{"compound": "beta-FeSO4", "method": "BLYP", "Fe spin moment [μ_B]": 3.30, "observed": "FeSO4 (orthorhombic, Cmcm): ordered moment = 4.1 μB (for Fe, 4.2 K)"}
{"compound": "FeI2", "space_group": "P-3m1, no. 164", "method": "rVV10", "Fe spin moment [μ_B]": 3.36, "observed": "ordered moment = 3.7 μB (CdI2 type, for Fe)"}
{"compound": "inverse Heusler CoFe2Si", "space_group": "F-43m, no. 216", "method": "rVV10", "Fe spin moment [μ_B]": 2.60, "Co spin moment [μ_B]": 1.08}
{"compound": "brownmillerite Fe2Ca2O5", "method": "PBE+D3", "Fe spin moment [μ_B]": 3.45, "observed": "ordered moment = 4.5 μB (for Fe, 4.2 K)"}
{"compound": "L12 Pd3Fe", "space_group": "Pm-3m, no. 221", "method": "optB86b-vdW", "Fe spin moment [μ_B]": 3.31, "Pd spin moment [μ_B]": 0.35, "observed": "ordered moment = 3 μB (for Fe, atomically ordered, neutron diffraction), ordered moment = 0.47 μB (for Pd, neutron diffraction)"}
{"compound": "monoclinic Al13Fe4", "method": "AM05", "Fe spin moment [μ_B]": 0.00}
{"compound": "wolframite-type WFeO4", "method": "LAK", "Fe spin moment [μ_B]": 3.42, "observed": "ordered moment = 4.75 μB (for Fe, at 30 K, by neutron diffraction, on a powder)"}